Calculated properties

Compound	Symmetry	System	Functional	Remark	Result	experimental value
NbTiMg7O6N3	P3m1	-	r²SCAN	-	contrast of the reflectance between polarisations at 555 nm 27 points	-
niggliite (SnPt)	-	-0.8% biaxial strain in the (11-20) plane	PET-OMAD-S (machine-learned potential)	-	lowest optical phonon at the zone centre (negative if imaginary) 78.69 cm⁻¹	-
Pd5BaSb2	Immm	-	r²SCAN	-	electrons per atom (filled shells, Sb 5p) 3.5; band centre from the Fermi level (filled shells, Sb 5p) -3.75 eV	-
Mn2F7	C2/c	-	r²SCAN+U+rVV10	-	field gradient Vzz (Mn) 1.64 ×10²¹ V/m²; field gradient's asymmetry (Mn) 0.81; quadrupole coupling size (Mn) 13.1 MHz; highest NQR line (Mn) 3.57 MHz	-
Tl2HI2	C2/m	-	HSE06	-	computed band gap 2.56 eV	-
P63/mmc BaAgP(10-10)/Fm-3m PbSe(100) stack	-	-	r²SCAN+rVV10	-	work of separation 0.70 J/m²; shortest distance across 2.58 Å	-
PtCaSi2	Cmcm	-	r²SCAN	-	volume 18.6 Å³ per atom	-
NbHf2C3	P-3m1	+1.6% uniaxial strain along [0001]	MACE-MPA-0 (machine-learned potential)	-	lowest optical phonon at the zone centre (negative if imaginary) 112.9 cm⁻¹	-
thortveitite-type Mg2As2O7	-	hole carriers	HSE06 + spin-orbit coupling	-	Seebeck coefficient at 600 K (doping 1e+18 per cm³) 756 μV/K; Seebeck coefficient at 600 K (doping 1e+19 per cm³) 558 μV/K; Seebeck coefficient at 600 K (doping 1e+20 per cm³) 362 μV/K; Seebeck coefficient at 600 K (doping 1e+21 per cm³) 183 μV/K	-
ZnCo2Fe	P4/mmm	-	r²SCAN	-	field gradient Vzz (Zn) 1.44 ×10²¹ V/m²; field gradient's asymmetry (Zn) 0.00; quadrupole coupling size (Zn) 4.26 MHz; highest NQR line (Zn) 1.28 MHz	-
Mn4Ni5Zn	P4/mmm	-	r²SCAN	-	log moment slope with log volume 0.37; hydrostatic bulk modulus 155 GPa	-
beta-CdP2	P43212	Cd vacancy, in the growth that favours it most	r²SCAN with HSE06 band edges	further charges may be stable	formation energy with Fermi level at valence band top (charge 0) 2.73 eV; formation energy with Fermi level at valence band top (charge -1) 3.00 eV; formation energy with Fermi level at valence band top (charge -2) 3.84 eV	-
ZnMn2Hf2	Immm	-	SevenNet-l3i5 (machine-learned potential)	doubtful: it relaxed to a cell whose proportions differ from the given one's by over 8%	shear modulus (Hill average) 41.23 GPa; Young's modulus (Hill average) 114.4 GPa; Poisson's ratio (Hill average) 0.388; longitudinal speed of sound in a polycrystal 4.489 km/s; transverse speed of sound in a polycrystal 1.922 km/s; elastic Debye temperature 257.5 K	-
Ir2LaBaGe2	P4mm	-	r²SCAN+SOC	-	density of states within about 0.2 eV of the Fermi level 0.591 states/eV per atom	-
La6RhO12	R-3	-	r²SCAN	-	energy above hull 45 meV/atom; cohesive energy 6.39 eV/atom; density 6.18 g/cm³	-
low-cristobalite GaPO4	-	-	r²SCAN	-	isochoric specific heat at 298 K 0.579 J/(g K)	-
AlGaMnSe4	I-4	-	r²SCAN+rVV10	-	computed least direct gap slope with log volume 1.24 eV; log moment slope with log volume 0.05; hydrostatic bulk modulus 41.0 GPa	-
SbSe2	C2/m	compare: mixture	LDA	-	volume in LDA 25.15 Å³ per atom; formation energy in LDA -0.200 eV per atom	-
VK3O3S	P21/m	hole carriers	HSE06 + spin-orbit coupling	The holes are so heavy that they may hop rather than move in bands, which the calculation assumes	Seebeck coefficient at 300 K (doping 1e+18 per cm³) 754 μV/K; Seebeck coefficient at 300 K (doping 1e+19 per cm³) 556 μV/K; Seebeck coefficient at 300 K (doping 1e+20 per cm³) 357 μV/K; Seebeck coefficient at 300 K (doping 1e+21 per cm³) 157 μV/K	-
Hg2Na3	P42/mnm	-	r²SCAN	-	volume 27.1 Å³ per atom	volume = 28.31 Å³/atom (diffraction)
GaPSSe3	P1	on the lattice of GaAsSSe3	PBE0	-	lowest optical phonon at the zone centre (negative if imaginary) 54.36 cm⁻¹	-
Co5Cu	P-6m2	-	PBEsol	-	computed band gap 0.00 eV	-
HoSm2Rb3Te6	C2/m	-	r²SCAN+rVV10 shifted to the HSE06 gap	4f levels left out	computed onset above band gap 0.87 eV; onset of direct absorption at 10 per μm 2.87 eV; direct absorption at 589 nm 0.00 per μm; efficiency of an ideal solar cell 0.5 μm thick by direct absorption 4.8 %	-
Nb3C	C2/m	-	r²SCAN	-	net magnetic moment 0.00 μB per atom	-
Zr2CoSrN4	Cmcm	-	r²SCAN	-	bulk over shear modulus 1.67; longitudinal sound speed 7.07 km/s; transverse sound speed 4.08 km/s; mean sound speed 4.53 km/s; Debye temperature 574 K; minimum lattice thermal conductivity 1.5 W/(m K)	-
WMg2B6	P6/mmm	-	r²SCAN	-	states at the Fermi level per eV per atom of its element (W 5d) 0.71; states at the Fermi level per eV per atom of its element (B 2p) 0.098	-
Li2SrSnS4	I-42m	-	HSE06	-	electronic permittivity 4.54; refractive index 2.13; birefringence 0.018; reflectance below the gap 0.130; electronic polarisability 23.2 Å³ per formula unit	-
In3AsSe6	P-1	As vacancy, in the growth that favours it most	r²SCAN+rVV10 with HSE06 band edges	-	formation energy with Fermi level at valence band top (charge +1) 0.43 eV; formation energy with Fermi level at valence band top (charge 0) 1.62 eV; formation energy with Fermi level at valence band top (charge -1) 1.88 eV; formation energy with Fermi level at valence band top (charge -2) 3.02 eV; formation energy with Fermi level at valence band top (charge -3) 3.60 eV	-
Au4BaSi2	Cmmm	-	r²SCAN	-	wavelength (dip in reflectance) 700 nm; reflectance (dip in reflectance) 49 %	-
FeAt2	Ibam	-	r²SCAN+rVV10	-	net magnetic moment 0.00 μB per atom	-
Sb2OTe2	C2/m	-	r²SCAN+rVV10	-	hole mass (along b) 0.34 m_e; hole mass (at 16° from the normal to the ab plane) 0.36 m_e; hole mass (at 16° from a) 10 m_e	-
Al4GeC4	P63mc	-	r²SCAN	-	formation energy -0.05 eV per atom	-